Formula  Space group  Theory  Result  measured
cubic Sr₄CrTa₃O₁₂  Im-3m  hybrid DFT (HSE06)  sizes of the largest moments within atomic spheres (Cr) 2.33 μB; sizes of the largest moments within atomic spheres (Ta) 0.23 μB  -
VP4O12  P21  hybrid DFT (HSE06)  sizes of the largest moments within atomic spheres (V) 0.80 μB  -
RbCeSn2Cl8  C2/m  hybrid DFT (HSE06)  sizes of the largest moments within atomic spheres (Ce) 0.98 μB  -
SrLaCuSbO6  Pc  hybrid DFT (HSE06)  sizes of the largest moments within atomic spheres (Cu) 0.76 μB  -
triclinic TiW₃(PO₄)₆  P1  hybrid DFT (HSE06)  sizes of the largest moments within atomic spheres (W) 0.91 μB  -
monoclinic Bi₂CoGaO₆  Cm  hybrid DFT (HSE06)  sizes of the largest moments within atomic spheres (Co) 2.83 μB; sizes of the largest moments within atomic spheres (O) 0.38 μB  -
rhombohedral ZnMoO₂  R-3m  hybrid DFT (HSE06)  sizes of the largest moments within atomic spheres (Mo) 1.63 μB  -
Ca2MnRhO6  C2/m  hybrid DFT (HSE06)  sizes of the largest moments within atomic spheres (Mn) 2.59 μB; sizes of the largest moments within atomic spheres (Rh) 0.56 μB  -
cubic Fr₂KPbF₆  Fm-3m  hybrid DFT (HSE06)  sizes of the largest moments within atomic spheres (Pb) 0.19 μB; sizes of the largest moments within atomic spheres (F) 0.10 μB  -
monoclinic vanadyl molybdate  Cm  hybrid DFT (HSE06)  sizes of the largest moments within atomic spheres (V) 0.38 μB; sizes of the largest moments within atomic spheres (Mo) 0.27 μB; sizes of the largest moments within atomic spheres (O) 0.14 μB  VMoO5 (P4/n): ordered moment = 0.41 μB (for V, 2 K, neutron powder diffraction)
monoclinic Rb₃NaCu₂Cl₈  C2/m  hybrid DFT (HSE06)  sizes of the largest moments within atomic spheres (Cu) 0.69 μB  -
orthorhombic Ba₄FeTi₂O₁₀  Cmce  hybrid DFT (HSE06)  sizes of the largest moments within atomic spheres (Fe) 1.83 μB  -
monoclinic Ta₄MoS₁₀  Cm  hybrid DFT (HSE06)  sizes of the largest moments within atomic spheres (Ta) 0.38 μB  -
triclinic BaV₁₃O₁₈  P1  hybrid DFT (HSE06)  sizes of the largest moments within atomic spheres (V) 2.02 μB  -
monoclinic LiMoO₂  C2/m  hybrid DFT (HSE06)  sizes of the largest moments within atomic spheres (Mo) 1.56 μB  -
triclinic NaCeSn₂Cl₈  P-1  hybrid DFT (HSE06)  sizes of the largest moments within atomic spheres (Ce) 0.98 μB  -